BiPtGd (F-43m, cubic)
functional: r2SCAN+rVV10
absorption cross section per unit volume of a small sphere in water from 400 to 700 nm: 12 μm²/μm³
absorption cross section per unit volume of a small sphere in water from 700 to 1350 nm: 2.5 μm²/μm³

Mg2GeO4 (Pnma), interstitial Cl
functional: the study of a defect (r2SCAN, against HSE06's band edges)
defect formation energy at mid-gap under the most favorable growth conditions: 5.26 eV
Cl_i formation energy (EF at midgap, elemental Cl reference): 4.06 eV

α-Mg2SiO4
functional: HSE06+D3
average volume per atom: 10.0 Å³ per atom
experimental value: volume = 10.37 Å³/atom (diffraction)

Mg4In2O8 (Cm, monoclinic)
functional: r²SCAN
heat of formation: -2.24 eV/atom

Hf3Al3C5(0001) on hexagonal CdS(10-10)
functional: r2SCAN+rVV10
remark: this method failed a lab check: work of separation
work of separation: 1.64 J/m²

Ga3Zr5 (P63/mcm, hexagonal)
functional: GGA-PBEsol
electronic density of states near the Fermi level (within about 0.4 eV): 0.970 states/eV per atom

alpha-Sn, substitutional Al atom, 12.5% Al
functional: rev-vdW-DF2
electronic density of states near the Fermi level (within about 0.4 eV): 0.394 states/eV per atom

Ga2MgAg2Y2 (P-1, triclinic), P-1 order
functional: r²SCAN
ρ: 6.320 g/cm3
average distance from each atom to its closest neighbor: 2.805 Å
length of lattice vector a: 5.690 Å
lattice constant b: 7.099 Å
length of lattice vector c: 8.221 Å

LiCa5Cd5Sn (Imm2)
functional: GGA-PBEsol
average volume per atom: 25.4 Å³ per atom

CsAg2Br2Cl (Cmcm)
functional: r2SCAN+rVV10
calculated smallest direct gap: 2.65 eV

PtY2La (Pnma, orthorhombic)
functional: r²SCAN
calculated E_gap with SO coupling: 0.00 eV

AlCu2Rh (P4/mmm, tetragonal)
functional: BLYP
heat of formation: -0.44 eV/atom